Within PET-OMAD-S (machine-learned potential), CaInN (calcium indium nitride) (P4/nmm, No. 129) is found to have a lowest ω_opt(Γ) (< 0 if imaginary) of 104.9 cm^-1, a direction-averaged CLTE at 300 K of 13.10 ppm/K, an α⊥c(300 K) of 14.54 ppm/K, a c-axis coefficient of thermal expansion (CTE) at 300 K of 10.24 ppm/K, a Gruneisen gamma at 300 K of 1.445 and a constant-pressure heat capacity at 300 K of 67.14 J/(mol K).

Within DFT (r2SCAN), PbSi7 (lead silicide) (Cmm2, No. 35) is found to have a lowest ω_opt(Γ) (< 0 if imaginary) of 65.49 cm^-1, a direction-averaged CLTE at 300 K of 2.932 ppm/K, a Gruneisen gamma at 300 K of 0.443, a constant-pressure heat capacity at 300 K of 166.96 J/(mol K) and a S_298.15 of 196.08 J/(mol K).

intermetallic Y2AgSn (Fm-3m, No. 225) was studied in PET-OMAD-S (machine-learned potential), where its lowest ω_opt(Γ) (< 0 if imaginary) equals 76.85 cm^-1, its direction-averaged CLTE at 300 K equals 15.56 ppm/K, its Gruneisen gamma at 300 K equals 1.882, its constant-pressure heat capacity at 300 K equals 99.92 J/(mol K) and its S_298.15 equals 181.28 J/(mol K).

CaLaPTe (R3m, No. 160) was studied in DFT (PBEsol), where its lowest ω_opt(Γ) (< 0 if imaginary) equals 95.93 cm^-1, its direction-averaged CLTE at 300 K equals 11.64 ppm/K, its Gruneisen gamma at 300 K equals 1.396, its constant-pressure heat capacity at 300 K equals 96.48 J/(mol K) and its S_298.15 equals 146.40 J/(mol K).

Experiment gives TiAl (δ) a standard entropy of 52.3 J/(mol K) (298 K). Experiment gives TiAl (γ, P4/mmm) a linear thermal expansion coefficient of 11 10⁻⁶/K (polycrystal, 300 K). Within DFT (r2SCAN), γ-titanium monoaluminide (TiAl) (P4/mmm, No. 123) is found to have a lowest ω_opt(Γ) (< 0 if imaginary) of 278.8 cm^-1, a direction-averaged CLTE at 300 K of 8.648 ppm/K, a Gruneisen gamma at 300 K of 1.348, a constant-pressure heat capacity at 300 K of 45.74 J/(mol K) and a S_298.15 of 47.14 J/(mol K).

Hf2Zr2CN3 (Pmmm, No. 47) was studied in PET-OMAD-S (machine-learned potential), where its lowest ω_opt(Γ) (< 0 if imaginary) equals 105.3 cm^-1, its direction-averaged CLTE at 300 K equals 6.706 ppm/K, its Gruneisen gamma at 300 K equals 1.776, its constant-pressure heat capacity at 300 K equals 156.16 J/(mol K) and its S_298.15 equals 159.12 J/(mol K).

AlB4P4Sb (I-4) was studied in PET-OMAD-S (machine-learned potential), where its lowest ω_opt(Γ) (< 0 if imaginary) equals 180.0 cm^-1, its direction-averaged CLTE at 300 K equals 3.328 ppm/K, its Gruneisen gamma at 300 K equals 0.643, its constant-pressure heat capacity at 300 K equals 172.4 J/(mol K) and its S_298.15 equals 148.9 J/(mol K).

Within DFT (r2SCAN), Sc2InN3 (scandium indium nitride) (Pmmm, No. 47) is found to have a lowest ω_opt(Γ) (< 0 if imaginary) of 108.2 cm^-1, a direction-averaged CLTE at 300 K of 8.448 ppm/K, a Gruneisen gamma at 300 K of 1.871, a constant-pressure heat capacity at 300 K of 119.70 J/(mol K) and a S_298.15 of 112.14 J/(mol K).

ordered Ti0.5Zr0.5B2 (P6/mmm, No. 191) was studied in DFT (r2SCAN), where its lowest ω_opt(Γ) (< 0 if imaginary) equals 248.4 cm^-1, its direction-averaged CLTE at 300 K equals 4.838 ppm/K, its α⊥c(300 K) equals 4.004 ppm/K, its c-axis coefficient of thermal expansion (CTE) at 300 K equals 6.505 ppm/K, its Gruneisen gamma at 300 K equals 1.331 and its constant-pressure heat capacity at 300 K equals 46.35 J/(mol K).

InAl2Sb3 (I-4m2) was studied in DFT (r2SCAN), where its lowest ω_opt(Γ) (< 0 if imaginary) equals 50.25 cm^-1, its direction-averaged CLTE at 300 K equals 4.979 ppm/K, its Gruneisen gamma at 300 K equals 0.635, its constant-pressure heat capacity at 300 K equals 139.86 J/(mol K) and its S_298.15 equals 215.82 J/(mol K).

Within DFT (r2SCAN), Sc2AsSe (Pmmn, No. 59) is found to have a lowest ω_opt(Γ) (< 0 if imaginary) of 95.39 cm^-1, a direction-averaged CLTE at 300 K of 11.29 ppm/K, a Gruneisen gamma at 300 K of 1.553, a constant-pressure heat capacity at 300 K of 96.12 J/(mol K) and a S_298.15 of 125.28 J/(mol K).

NbPd2 (Immm) was studied in PET-OMAD-S (machine-learned potential), where its lowest ω_opt(Γ) (< 0 if imaginary) equals 129.5 cm^-1, its direction-averaged CLTE at 300 K equals 10.63 ppm/K, its Gruneisen gamma at 300 K equals 2.490, its constant-pressure heat capacity at 300 K equals 72.96 J/(mol K) and its S_298.15 equals 101.58 J/(mol K).

Within PET-OMAD-S (machine-learned potential), SrN2 (strontium pernitride) (I4/mmm, No. 139) is found to have a lowest ω_opt(Γ) (< 0 if imaginary) of 246.0 cm^-1, a direction-averaged CLTE at 300 K of 14.06 ppm/K, an α⊥c(300 K) of 19.25 ppm/K, a c-axis coefficient of thermal expansion (CTE) at 300 K of 3.686 ppm/K, a Gruneisen gamma at 300 K of 1.374 and a constant-pressure heat capacity at 300 K of 61.38 J/(mol K).

Experimentally, GaP (F-43m) has a linear thermal expansion coefficient of 4.65 10⁻⁶/K (300 K), a Grüneisen parameter of 0.76 (high-temperature value, thermal expansion), a heat capacity of 43.8 J/(mol K) (298 K) and a standard entropy of 50.5 J/(mol K) (298.15 K, adiabatic calorimetry). GaP (gallium monophosphide) (P4_2/mnm, No. 136) was studied in PET-OMAD-S (machine-learned potential), where its lowest ω_opt(Γ) (< 0 if imaginary) equals 30.93 cm^-1, its direction-averaged CLTE at 300 K equals 7.378 ppm/K, its Gruneisen gamma at 300 K equals 0.933, its constant-pressure heat capacity at 300 K equals 44.34 J/(mol K) and its S_298.15 equals 54.86 J/(mol K).

As measured, Ta2Si (I4/mcm) has a standard entropy of 105.5 J/(mol K) (298 K). Ta2Si (ditantalum silicide) (I4/mcm, No. 140) was studied in DFT (r2SCAN), where its lowest ω_opt(Γ) (< 0 if imaginary) equals 108.7 cm^-1, its direction-averaged CLTE at 300 K equals 5.530 ppm/K, its Gruneisen gamma at 300 K equals 1.621, its constant-pressure heat capacity at 300 K equals 68.46 J/(mol K) and its S_298.15 equals 88.44 J/(mol K).

Within DFT (PBEsol), intermetallic NbRuCuAl (F-43m, No. 216) is found to have a lowest ω_opt(Γ) (< 0 if imaginary) of 125.9 cm^-1, a direction-averaged CLTE at 300 K of 9.284 ppm/K, a Gruneisen gamma at 300 K of 2.038, a constant-pressure heat capacity at 300 K of 96.56 J/(mol K) and a S_298.15 of 131.40 J/(mol K).